1. dolomite CaMg(CO3)2 (R-3, rhombohedral): rev-vdW-DF2 C33 111 GPa, C44 41.5 GPa, C66 67.7 GPa; vs experiment: C33 = 115 GPa (Brillouin scattering), C44 = 39.8 GPa (dolomite)
2. hocartite (Ag2FeSnS4): r2SCAN and PBEsol+U (remark: signs depend on the cell's orientation) piezoelectric strain coefficient d14 8.8 pC/N, piezoelectric strain coefficient d36 6.6 pC/N
3. NiInO3 (R3c, rhombohedral): r2SCAN+U theoretical total gap width in the non-metallic spin channel 2.92 eV
4. VOF3 (P41, tetragonal): r²SCAN formation energy relative to the convex hull 11 meV atom⁻¹, cohesive energy 4.89 eV/atom, mass per unit volume 3.34 g/cm³; vs experiment: VOF3 (phase not stated): density = 2.459 g/cm³ (293 K, pycnometry)
5. Sr2ScWO6 (P-1, triclinic): r2SCAN+U cell volume per atom 13.0 Å³/atom
6. KCoS2 (P-3m1, trigonal): r²SCAN formation energy -0.80 eV/atom
7. BaNiIn (C2/m), (20-1) surface, ending in Ba over In: r²SCAN work function φ 2.07 eV
8. Os(0001)/Ta2Se(001) interface, fit 2: r2SCAN+rVV10 work of separation (WoS) 1.38 J/m2, minimum atom–atom distance between film and substrate 2.50 Å, CPD 1.78 eV